Calculated properties

Within r2SCAN with HSE06 band edges, CuAuIn₂S₄ (space group Fmm2) (remark: only lower bounds) is found to have an n-type Fermi-level limit below the conduction band edge of 0.68 eV.
Within r²SCAN, Cr3Rh13 (space group Amm2) is found to have an electronic DOS at the Fermi energy of 0.94 per eV per atom.
Within r2SCAN+U+rVV10, thallium iron trichloride (space group C2/m) is found to have a convex hull distance ΔE_hull of 77 meV per atom, a ρ of 4.43 g/cm³ and a heat of formation with spin-orbit effects included of -1.115 eV per atom.
Zr4GaP (space group P4/mcc) was studied in r²SCAN, where its CIELAB lightness L* equals 78, its CIELAB a* equals 1, its b* (CIELAB color) equals 2 and its C* value in CIELAB color space equals 2.
Ni₆PtGa (space group P6̄m2) was studied in r²SCAN, where its DOS(E_F) (with SOC) equals 1.18 per eV per atom.
Within PET-OMat-S (machine-learned potential), ZrPd₂P₂ (space group P3̄m1) is found to have a wavenumber of the lowest-lying optical phonon at the Brillouin zone centre (negative if imaginary) of 117.8 cm⁻¹.
Within r²SCAN, CrFe₂AlB₄ (space group Pmmm) is found to have a boron 2p occupation number per atom of 2.6 and an occupied B 2p band center relative to the Fermi level of -6.14 eV.
Within r2SCAN+rVV10 with HSE06 band edges, the point defect N(Se) in BaAg₂GeSe₄ (space group I222) is found to have a (0/1−) thermodynamic transition level above the valence band edge of 0.04 eV and a (0/1−) thermodynamic transition level below the conduction band edge of 0.89 eV.
BaPdTe (space group P6₃/mmc) was studied in r2SCAN+rVV10, where its tellurium 5p occupation number per atom equals 5.0 and its barycentre of the filled part of the Te 5p band referenced to the valence band edge E_v equals -3.83 eV.
Within HSE, In₂RuO₆ (space group P2₁2₁2₁) is found to have a largest atomic magnetic moment of 0.98 μB, a saturation magnetization of 0.00 T and an energy of the lowest non-ferromagnetic order relative to the ferromagnetic state of -9 meV per magnetic atom.
Y5Cu4Ga (space group P4/mmm) was studied in r²SCAN (remark: metallic, and in good metals electrons carry most of the heat), where its Pugh ratio (K/G) equals 2.01, its longitudinal wave speed c_L equals 4.51 km s⁻¹, its shear sound velocity equals 2.47 km s⁻¹, its average speed of sound equals 2.75 km s⁻¹, its Debye temperature equals 296 K and its κ_min equals 0.69 W/m·K.
potassium cuprate(III) (space group Cmcm) was studied in r²SCAN, where its volume equals 17.3 Å³ per atom. In the lab, KCuO2 (Cmcm) shows a volume of 17.39 Å³/atom (diffraction).